Calculated properties

Dy3CuGeSe7 [P63], F on Se's site, site 6c at 0.11 0.26 0.45 / r²SCAN with HSE06 band edges / no. of unpaired electrons for defect charge +1: 0.00 / no. of unpaired electrons for defect charge 0: 1
Mg4Rh7P6 [Im-3m] / DFT-r2SCAN / resistivity ρ at 300 K: 63 micro-ohm cm
La(N3)F2 [P21/m] / r²SCANh, of the electrons alone, at long wavelengths / birefringence: 0.354 / refractive index n: 1.626
scheelite-type silver pertechnetate [I41/a] / r²SCAN with spin–orbit coupling / intrinsic thermopower at 900 K: -627 μV K⁻¹
VInTl2F6 [P-1] / r²SCAN+U / electron m* at 12° relative to the c axis: 7.2 m₀ / effective electron mass at 12° to the b* axis: 12 m₀
C15H24Cl2FeN24O8 [R3] / r²SCAN+rVV10 / bulk/shear modulus ratio: 3.80 / longitudinal speed of sound: 3.34 km/s / transverse acoustic velocity: 1.47 km/s / average elastic wave velocity v_m: 1.66 km/s / Debye temperature T_D: 233 K / minimal lattice thermal conductivity (k_min): 0.78 W/m·K
ZrLaBaN3 [P21/m], at 600 kelvin / DFT-r2SCAN / cubic force at classical thermal amplitudes (% of harmonic): 20 / four-phonon percentage of the total scattering rate of heat-carrying phonons: 13 / percentage contribution of tunneling to thermal conductivity: 25
AlCuPdSr [R3m] / DFT-r2SCAN / plasma frequency: 5.95 eV / RMS Fermi velocity: 7.94 ×10⁵ m/s / resistivity–mean free path product (ρλ): 11.9 ×10⁻¹⁶ Ω m² / min. plasma freq.: 2.98 eV / Drude plasma energy (maximum over directions): 6.98 eV / resistivity scaling figure of merit ρλ for the best axis: 8.94 ×10⁻¹⁶ Ω m²
CuCaO2 [Cmcm], at 300 kelvin / DFT-r2SCAN / median heat-carrier MFP: 19 nm / median heat-carrier speed: 3.9 km/s / τ_median of heat-conducting phonons: 4.9 ps
Mo2TiWTe8 [Pmm2], pressure: 2 GPa / rVV10 (remark: without LO-TO splitting) / highest-frequency Γ mode without LO–TO splitting: 275 cm-1
MnSrOS [Cmc21] / DFT-r2SCAN / critical temperature for antiferromagnetic order: 220 K / T_MFA: 562 K / Weiss constant θ: -608 K / energy width of the spin-wave spectrum: 58 meV / maximum magnon propagation speed: 22 km/s
PaBa2P3 [C2/m] / r²SCAN+rVV10 / theoretical smallest direct gap: 1.00 eV / bandgap calculated with spin–orbit coupling (SOC): 0.82 eV
InPd9Hf2 [P4/mmm] / DFT-r2SCAN / C_abs/V of a small sphere in water (400–700 nm): 8.8 μm²/μm³ / C_abs/V of a small sphere in water (700–1350 nm): 2.6 μm²/μm³
Pt2Rh7Y3 [R-3m] / DFT-r2SCAN / real part of the dielectric function at 633 nm: -9.9 / imaginary relative permittivity (2nk) at 633 nm: 27
Ga4CdSb4Se [R3m], Mg_Ga, on the 3a site, fractional coordinates 0, 0, 0.4 / r²SCAN+rVV10 with HSE06 band edges / acceptor ionization energy (0/1-): 0.03 eV / charge-state transition level (0/1-) under the CBM: 0.77 eV
zinc-blende boron arsenide, As_B–V_B / DFT-r2SCAN / charge-state transition level (1+/0) referenced to the VBM: 0.05 eV / acceptor ionization energy (0/1-): 0.53 eV
Sc2MnK3S6 [C2/m] / DFT-r2SCAN / electron effective mass for density of states calculations: 13 m₀ / N_C (300 K): 1.2e+21 cm⁻³ / separation between the lowest conduction band and the next one of the same spin: 1.15 eV / effective mass of holes: 8.2 m₀ / hole DOS effective mass: 10 m₀ / VB effective density of states at room temperature: 8.2e+20 cm⁻³
TaOIBrCl [C2/m] / r²SCAN+rVV10 / mean atomic volume: 27 Å^3/atom
1T-Sc2CCl2 [P-3m1] / r²SCAN+rVV10 / m_e* in the ab plane: 0.44 m₀ / electron effective mass along c: 3.1 m₀
β-Al0.5In0.5GaO3–β-In0.25Ga1.75O3 heterointerface, (010) orientation, at the in-plane lattice constant of β-Ga2O3 / a dielectric-dependent hybrid with spin–orbit coupling (remark: this method failed a lab check: barrier for holes) / VBO (β-Al0.5In0.5GaO3 relative to β-In0.25Ga1.75O3): 0.257 eV
AlIrBaO6 [P-31c] / AM05 / theoretical energy gap: 0.0 eV
Mo5W2Ta [I4/mmm] / DFT (LDA) / DOS near E_F (about ±0.2 eV): 0.534 states/eV per atom
Sn2ZnSr [P21/m] / PET-MAD-S 1.6 (machine-learned potential) / wavenumber of the lowest-lying optical phonon at the Brillouin zone centre (negative if imaginary): 48.34 cm-1
In2MgBa [R-3m] / DFT-r2SCAN / C_abs/V of a small sphere in water (400–700 nm): 15 μm²/μm³ / C_abs/V of a small sphere in water (700–1350 nm): 5.3 μm²/μm³
langasite-type TaFe3Ba3Si2O14 / r²SCAN+U / Weiss constant θ: -118 K; vs observed: Curie-Weiss temperature = -160 K (from the magnetic susceptibility)
Pt2YSi(211) [Pnma] / DFT-r2SCAN / WF: 4.1 eV
HgTe2 [P3221] / DFT-HSE06 / theoretical smallest direct gap: 1.43 eV
P63/mmc AuSn(10-11) deposited on I-42d CuInTe2(001) / r²SCAN+rVV10 (remark: this method failed a lab check: work of separation) / interface separation energy: 1.01 J/m2
MnNiPtAl [I-4m2] / DFT-r2SCAN / reflectivity at 450 nm: 46 % / reflectivity at 550 nm: 48 % / reflectivity at 633 nm: 53 % / reflectivity at 650 nm: 54 %
RhTi2Hf [P4/mmm] / DFT-r2SCAN / plasma frequency: 3.68 eV / RMS Fermi velocity: 2.76 ×10⁵ m/s / resistivity–mean free path product (ρλ): 11.0 ×10⁻¹⁶ Ω m² / min. plasma freq.: 3.30 eV / Drude plasma energy (maximum over directions): 3.86 eV / resistivity scaling figure of merit ρλ for the best axis: 10.3 ×10⁻¹⁶ Ω m²
LaCrAl5 [P4/mmm] / DFT-r2SCAN / net spin moment: 0.0 μ_B/atom
Cmcm ZrSi2(010) on Fm-3m MgO(100) / r²SCAN+rVV10 / minimum interfacial distance: 1.96 Å